crystal & symmetry & theory & volume per atom [Å^3/atom] & experimental value \\
\hline
Ce2PbH2 & I4/mmm, #139 & r2SCAN meta-GGA & 19.9 & - \\
ZrMo3N2 & Amm2, #38 & SevenNet-0 (machine-learned potential) & 13.4 & - \\
TiMnS8 & P422 & MACE-MPA-0 (machine-learned potential) & 18.6 & - \\
TlAuPaTe4 & P2_1/m, #11 & r2SCAN+rVV10 & 30.6 & - \\
CoSnAl2 & Cmcm & r2SCAN+rVV10 & 15.8 & - \\
Ni2O & Pn-3m & r2SCAN+U & 11.8 & - \\
B2 MgAg & - & HSEsol & 17.8 & volume 17.64 Å³/atom (diffraction) \\
LuNi7O8 & I4/mmm & r2SCAN+U & 9.8 & - \\
Ru2AgCu5 & P3m1 & r2SCAN meta-GGA & 13.0 & - \\
HoMgNi2As2 & P63/mmc & r2SCAN meta-GGA & 16.6 & - \\
ordered BaZn2AlSi0.5Ge0.5 & Amm2, #38 & DFT-LDA & 20.2 & - \\
KAuPaTe4 & P21/m & r2SCAN+rVV10 & 31.2 & - \\
Rb2UBr6 & Fm-3m & r2SCAN+U & 37.4 & - \\
CdBe2O3 & P6_1, #169 & r2SCAN meta-GGA & 9.7 & - \\
TaRuAgCu & Pmmm & MACE-MPA-0 (machine-learned potential) & 15.0 & - \\
delafossite CuGaO2 & R-3m & PET-OMat-S (machine-learned potential) & 11.4 & volume 11.32 Å³/atom (diffraction) \\
HfPt3S8 & P-3m1, #164 & HSE06+D3(BJ) & 18.1 & - \\
HfSn2 & Fddd & r2SCAN meta-GGA & 22.4 & - \\
Ti3NbSn2C2 & P3m1 & r2SCAN meta-GGA & 15.1 & - \\
TaCo3 & R-3m, #166 & r2SCAN meta-GGA & 11.8 & volume 12.21 Å³/atom (diffraction) \\
Zr2TiC3 & Immm, #71 & MS-B86bl & 12.2 & - \\
SrCd2As2 & P-3m1 & r2SCAN+rVV10 & 25.4 & - \\
CoMnSe3 & P-3, #147 & r2SCAN+rVV10 & 19.0 & - \\
Sr2CdH6 & Fm-3m, #225 & DFT-LDA & 11.9 & - \\